Computed values

Formula	Space group	System	Functional	Remark	Result	measured
WVCO	R3m	-	PET-MAD-S 1.6 (machine-learned potential)	-	volume 10.2 Å³ per atom	-
SnSb2Se2Te2	R3m	ultrathin sheet, number of layers: 1	r2SCAN+rVV10	-	cleavage energy 0.31 J/m²	-
CuMn	Pnma	double counting: fixed, kelvin: 600	PBEsol+DMFT at 600 K with a fixed double counting, paramagnetic	-	paramagnet's gap by DMFT 0.0 eV; paramagnet's largest lasting local moment along one axis by DMFT 3.5 μB; largest instantaneous local moment along one axis by DMFT 3.64 μB	-
CuBi2Sr2O6	I4/mmm	-	r2SCAN	-	volume 15.3 Å³ per atom	-
SnLi4Sb3	P4/mmm	-	PBE	-	volume 21.6 Å³ per atom	-
MoVNaO6	Pc	-	r2SCAN	-	volume 12.2 Å³ per atom	-
CaLi2O2	Pnma	-	r2SCAN	-	net magnetic moment 0.00 μB per atom	-
Zn2GaSbO6	R3	-	a calculation of effective masses (r2SCAN on HSE06's structure, without spin-orbit coupling)	-	hole mass in the lightest direction 2.82 mₑ; hole mass in the heaviest direction 5.34 mₑ; holes' distance to the next band at their edge 0.01 eV; electrons' least distance to the next band, among the states near their edge 4.27 eV; holes' least distance to the next band, among the states near their edge 0.00 eV	-
MoAs	I41md	at the lattice parameters of TaAs	PET-MAD-S 1.6 (machine-learned potential)	-	lowest optical phonon at the zone centre (negative if imaginary) 108.4 cm⁻¹	-
marcasite FeS2	-	under 5 GPa	PBEsol	-	calculated band gap 0.93 eV	-
Sn3O4	Aea2	-	r2SCAN	-	calculated Kane energy of the transition across the least direct gap 0.04 eV	-
HgMgS2	P-4m2	-	PBEsol	doubtful	static dielectric constant 12.1	-
BeSiN2	P-3m1	-	r2SCAN+rVV10	-	net magnetic moment 0.00 μB per atom	-
RbSe3Cl	R3m	-	PBEsol	-	mean electron effective mass 1.44 electron masses	-
CdO	Fm-3m	+0.75% (111) biaxial strain	SevenNet-0 (machine-learned potential)	without LO-TO splitting	highest zone-center phonon frequency 234 cm⁻¹	unstrained CdO (rocksalt, Fm-3m): highest zone-centre phonon = 262 cm⁻¹ (infrared measurements)
ScO	Fm-3m	-	PBE	-	net magnetic moment 0.00 μB per atom	-